{"compound": "VPtSe4", "space_group": "C2/m", "method": "N12", "mean density of states in a window of roughly ±0.2 eV centred on EF [states/eV per atom]": 0.438, "spin polarisation in the vicinity of the Fermi level [%]": 62.77, "maximum site-projected spin moment [μ_B]": 1.232}
{"compound": "chalcopyrite lithium selenoindate", "method": "r2SCAN", "phononic thermal conductivity κph parallel to the crystallographic a axis at 300 K from the BTE at the r2SCAN level [W/m-K]": 6.29, "b-axis lattice thermal conductivity at 300 K from the Boltzmann transport equation with r2SCAN [W/m-K]": 6.29, "lattice thermal conductivity κL in the c direction at 300 K from the phonon BTE with the r2SCAN functional [W/m-K]": 8.52, "mean free path above which phonons carry half of the heat at 300 K (Boltzmann transport, r²SCAN) [nm]": 108.1, "lattice contribution to the thermal conductivity at 300 K (directional average, single isotope per element, r2SCAN + BTE) [W/m-K]": 7.20, "four-phonon (4ph) share of scattering among the phonons responsible for heat transport at 300 K from the Peierls–Boltzmann equation in r2SCAN [%]": 17.5, "measured": "LiInSe2 (Pna21): thermal conductivity = 4.9 W/(m K) (295 K)"}
{"compound": "ZrVS2Se2", "space_group": "P2/m", "system": "sheet, 1 layer", "method": "HSE12", "computed band-gap energy [eV]": 0.00}
{"compound": "forsterite (Mg2SiO4)", "space_group": "Pnma", "method": "HSE06+D3", "ΔHf [eV/atom]": -3.02, "measured": "formation enthalpy = -2176.9 kJ/mol (single crystal, 298.15 K, HF solution calorimetry)"}
{"compound": "As2Te3", "system": "neutral As vacancy in a sheet, 35-atom cell", "method": "LDA", "computed widest band gap in the vicinity of the Fermi level [eV]": 0.897, "computed electronic gap between occupied and empty levels [eV]": 0.000}
{"compound": "Cs2NaAgF6", "space_group": "Fm-3m", "method": "LDA (VWN)", "remark": "doubtful: the average over energy may be far from the value at the Fermi level itself, and can even change the other way", "mean density of states in a window of roughly ±0.2 eV centred on EF [states/eV per atom]": 0.927}
{"compound": "TiCoBi", "space_group": "F-43m", "method": "HSE06", "clamped-ion dielectric permittivity ε(∞)": 18.7, "real part of the refractive index": 4.33, "optical anisotropy Δn": 0.000, "reflectance in the transparent region below the gap": 0.390, "αel [Å³ per formula unit]": 11.0}
{"compound": "TiPt2Au", "space_group": "Pmmn", "method": "r2SCAN", "position of the reflectivity dip [nm]": 520, "reflectivity at the dip [%]": 53}
{"compound": "Sc2Rh5SiB2", "space_group": "P4/mbm", "system": "electrons", "method": "r2SCAN + SOC", "remark": "The undoped crystal's own electrons and holes change the coefficient by 10 μV/K or more up to 10²¹ per cm³ at 300 K, up to 10²¹ at 600 K and up to 10²¹ at 900 K, and the second set's often at heavier doping and lower temperature too. Those values hang on the overlap, and on giving electrons and holes the same relaxation time. r2SCAN can close a real gap. HSE06 gives these bands no gap", "thermopower at 600 K for a doping level of 1e+18 cm⁻³ [μV/K]": -22, "thermopower at 600 K for a doping level of 1e+19 cm⁻³ [μV/K]": -22, "thermopower at 600 K for a doping level of 1e+20 cm⁻³ [μV/K]": -21, "thermopower at 600 K for a doping level of 1e+21 cm⁻³ [μV/K]": -17}
{"compound": "WRh2Cu", "space_group": "Pmmm", "method": "SOGGA11", "lowest zone-center optical phonon frequency (negative if imaginary) [cm-1]": 86.42}
{"compound": "Zr3Al on amorphous ZrO2", "method": "r2SCAN", "remark": "a learned potential made the glass; this method failed a lab check: effective work function on HfO₂", "effective work function of the metal on the dielectric [eV]": 3.68}
{"compound": "CoCu4Sn7", "space_group": "Cmm2", "method": "MACE-MPA-0 (machine-learned potential)", "remark": "without LO-TO splitting", "highest optical phonon frequency at Γ [cm-1]": 183}
{"compound": "RbZnBr3", "space_group": "Cmc21", "method": "r2SCAN+rVV10", "distance to the convex hull [meV atom⁻¹]": 9, "crystal binding energy relative to isolated atoms [eV/atom]": 2.82, "D_calc [g/cc]": 4.04}
{"compound": "LaPd2Sb", "space_group": "R-3m", "method": "r2SCAN", "per-atom electron population of the occupied La(5d) states": 2.0, "centroid of the occupied La 5d PDOS (EF = 0) [eV]": -2.80, "per-atom electron population of the occupied La(4f) states": 0.2, "centroid of the occupied La 4f PDOS (EF = 0) [eV]": -2.35, "per-atom electron population of the occupied Pd(4d) states": 9.4, "centroid of the occupied Pd 4d PDOS (EF = 0) [eV]": -3.33}
{"compound": "ZrTi2B6", "space_group": "P6/mmm", "method": "r2SCAN", "R(450 nm) [%]": 49, "R(550 nm) [%]": 55, "R(633 nm) [%]": 56, "R(650 nm) [%]": 56}
{"compound": "BaPd2Sb", "space_group": "Pmmn", "method": "r2SCAN+rVV10", "Ba 5d partial density of states at the Fermi level per eV per Ba atom": 0.44, "Pd 4d partial density of states at the Fermi level per eV per Pd atom": 0.28, "Sb 5s partial density of states at the Fermi level per eV per Sb atom": 0.025, "Sb 5p partial density of states at the Fermi level per eV per Sb atom": 0.50}